Debye temperature: calculated and measured

alpha-MnS (Fm-3m). Calculations give 422.8 K with PBEsol, 423.3 K with r²SCAN and 437.3 K with PET-OMat-S (machine-learned potential). Experiment gives 420 K (NaCl type, from elastic constants), 419 K (NaCl type, from elastic constants) and 299 K (diffraction, divalent-ion scattering factors, X-ray Debye-Waller factors).

hexagonal Laves phase CaMg2. Calculations give 390 K with r²SCAN and 306.4 K with PET-OMat-S (machine-learned potential). Experiment gives 426 K (from elastic constants).

TiFe (Pm-3m). Calculations give 576 K with OFR2, 560 K with PBE+D3, 549.1 K with PBEsol, 588 K with r2SCAN+D4, 543 K with LDA, 534 K with RPBE, 585 K with r²SCAN and 530 K with optB88-vdW. Experiment gives 529 K (CsCl type, Mossbauer lattice temperature from 78-295 K slope, bare Fe atom mass assumed, 57Fe Mossbauer recoil-free fraction).

ZnAs2 (P21/c). Calculations give 302 K with r²SCAN. Experiment gives 234 K (monoclinic).

HfIrSi (Pnma). Calculations give 345.5 K with PET-OMAD-S (machine-learned potential), 389.3 K with PBEsol, 341.7 K with vdW-DF2, 394.5 K with HSE06, 393 K with r²SCAN and 347.8 K with MACE-MPA-0 (machine-learned potential). Experiment gives 323 K (orthorhombic Co2Si-type, ceramic, calorimetric, low-temperature heat capacity) and 325 K (polycrystal, calorimetric, T³ term of the normal-state heat capacity below 5 K).

Tl4SnTe3 (I4/mcm). Calculations give 152 K with r2SCAN+rVV10. Experiment gives 118 K (polycrystal).

CeCo3B2 (P6/mmm). Calculations give 537 K with HSE06, 540 K with rVV10, 562 K with PBEsol, 537 K with revPBE, 544 K with PBE, 568 K with LDA, 551 K with vdW-DF3-opt2 and 568 K with r²SCAN. In the lab it is 505 K (calorimetric, T^3 term of low-temperature specific heat) and 278 K (calorimetric, specific heat).

rutile MgF2 (P42/mnm). Calculations give 619.1 K with HSE06, 624 K with r²SCAN, 604.9 K with PBEsol, 618.6 K with PBE0, 614 K with r2SCAN, from the elastic constants and 601.6 K with GAM. Measurements give 602 K (rutile, from elastic constants), 535 K (tetragonal, single crystal) and 626 K (single crystal, 173 K, from elastic constants).

ZrCo2Zn20 (Fd-3m). Calculations give 402 K with r²SCAN. Measurements give 324 K (single crystal, calorimetric).

SrAgAs (P63/mmc). Calculations give 271.4 K with PBEsol, 273.4 K with PBE+D3(BJ), 253.3 K with MACE-MPA-0 (machine-learned potential), 282.1 K with LDA, 273 K with r²SCAN, 262.2 K with PET-OMAD-S (machine-learned potential), 269.6 K with HSE06 and 267.4 K with PET-MAD-S 1.6 (machine-learned potential). Experiment gives 220 K (single crystal, calorimetric, low-temperature Cp/T fit with T^3 and T^5 terms).

beta-GaS (P63/mmc). Calculations give 249 K with LAK, 206 K with PBE0, 193 K with r²SCAN, 256 K with LDA, 171 K with PBEsol, 252 K with r2SCAN0, 205 K with OFR2 and 264 K with vdW-DF3-opt2. Measurements give 215 K (hexagonal).

CaMgSiO4 olivine. Calculations give 634 K with r²SCAN. Measurements give 570 K (monticellite, from elastic constants).

YNiSi3 (Cmmm). Calculations give 586 K with HSE06, 571 K with PBEsol, 582 K with LDA, 552 K with PBE, 590 K with PBE0, 571 K with MS2, 590 K with r2SCANh and 585 K with r2SCAN+D3. In the lab it is 466 K (orthorhombic Cmmm, single crystal, calorimetric, thermal relaxation calorimetry).

hcp Os. Calculations give 489 K with LDA, 507 K with PBE0, 482 K with r²SCAN, 482.3 K with PBEsol, 502 K with HSE06, 467 K with PBE, 488 K with r2SCAN+D3 and 481 K with PBE+D3. Measurements give 500 K (0 K).

hcp Zn. Calculations give 321 K with r²SCAN, 281 K with RPBE, 353 K with HSEsol, 331 K with LDA, 340 K with HSE06, 369 K with HSE06+D3, 345 K with revPBE+D3 and 298 K with PBE. In the lab it is 327 K (hcp).

15R-BaMnO3 (R-3m). Calculations give 405 K with r2SCAN+U. In the lab it is 358 K (15R hexagonal perovskite, ceramic, calorimetric, relaxation calorimetry).